DFT results

ZnInGaO4 (R3m), Bi on Zn's site, in the growth that favours it most; r2SCAN with HSE06 band edges (remark: further charges may be stable); midgap formation energy 0.09 eV
RbPbCl3 (R-3); r2SCAN+rVV10; energy above the ground-state hull 60 meV atom⁻¹; atomisation energy per atom 3.33 eV/atom; mass density 3.75 g/cm³; spin-orbit-corrected formation energy per atom -1.695 eV/atom
P2OSeS (P1), on the lattice of As2OSeS; HSE06 hybrid DFT; mean nearest-neighbour (NN) spacing 1.963 Å; mean first-shell distance at the P site 1.996 Å
SrMgAu4Al2 (R-3m); r2SCAN meta-GGA; spectral width of the hyperbolic regime 0.00 eV; average interband dielectric loss factor ε″ over the 800–2500 nm band 45
AgFeO2 (silver ferrite) (I-42d); HISS (remark: without LO-TO splitting); ω_max(Γ) 757 cm⁻¹ [experiment: AgFeO2 (3R delafossite, R-3m): highest zone-centre phonon 645 cm⁻¹ (single crystal, 300 K, Raman spectroscopy)]
TiCoCu (Cmcm); r2SCAN meta-GGA; ε″ (interband, 0.5 eV) 111; ε″ (interband, 0.75 eV) 51; ε″ (interband, 1 eV) 33; ε″ (interband, 1.25 eV) 33; ε″ (interband, 1.5 eV) 31; ε″ (interband, 2 eV) 28
YGa2 contact on Ge(111); r2SCAN meta-GGA; interface energy 0.08 J/m²
Cd3ZnS2Te2 (P3m1); PET-MAD-S 1.6 (machine-learned potential) (remark: without LO-TO splitting); ω_max(Γ) 301 cm⁻¹